K2CrO3 (space group C2/c) by r2SCAN+U => Curie temp. 24 K, molecular-field ordering temperature 124 K, Weiss constant θ 124 K, bandwidth of the spin-wave dispersion 64 meV, spin-wave stiffness 13 meV Å², exchange stiffness parameter 0.11 pJ/m
V2O3F2 (space group P-1, #2) by r2SCAN+U => Curie temp. 121 K, molecular-field ordering temperature 220 K, Weiss constant θ 217 K, bandwidth of the spin-wave dispersion 212 meV, spin-wave stiffness 126 meV Å², exchange stiffness parameter 1.3 pJ/m
LiRuO4 (space group Cmcm, #63) by DFT (r2SCAN) => Curie temp. 97 K, molecular-field ordering temperature 156 K, Weiss constant θ 156 K, bandwidth of the spin-wave dispersion 157 meV
Mn3Cr3Nb2O16 (space group P1, #1) by r2SCAN+U => Curie temp. 49 K, molecular-field ordering temperature 197 K, Weiss constant θ 171 K, bandwidth of the spin-wave dispersion 84 meV
Ca2Ag2F7 (space group C2/m, #12) by DFT (r2SCAN) => Curie temp. 50 K, molecular-field ordering temperature 133 K, Weiss constant θ 133 K, bandwidth of the spin-wave dispersion 296 meV
K2AgF4 (space group Cmce, #64) by DFT (r2SCAN) => Curie temp. 83 K, molecular-field ordering temperature 336 K, Weiss constant θ 336 K, bandwidth of the spin-wave dispersion 447 meV [expt.: Curie temperature = 26 K, Curie-Weiss temperature = 26 K (α, layered perovskite)]
ordered Cs0.5Li0.5RuO4 (space group C2/m, #12) by DFT (r2SCAN) => Curie temp. 76 K, molecular-field ordering temperature 130 K, Weiss constant θ 130 K, bandwidth of the spin-wave dispersion 108 meV
VCr2Ru (space group F-43m) by DFT (r2SCAN) => Curie temp. 1940 K, molecular-field ordering temperature 2490 K, Weiss constant θ -3510 K, bandwidth of the spin-wave dispersion 957 meV
V3Cr3Ga2 (space group R32, #155) by DFT (r2SCAN) => Curie temp. 1630 K, molecular-field ordering temperature 2460 K, Weiss constant θ -3080 K, bandwidth of the spin-wave dispersion 737 meV
RbPtTeO6 (space group P312) by DFT (r2SCAN) => Curie temp. 22 K, molecular-field ordering temperature 39 K, Weiss constant θ 39 K, bandwidth of the spin-wave dispersion 52 meV
WO(PO4) (space group P2_12_12_1, #19) by r2SCAN+U => Curie temp. 34 K, molecular-field ordering temperature 146 K, Weiss constant θ 146 K, bandwidth of the spin-wave dispersion 151 meV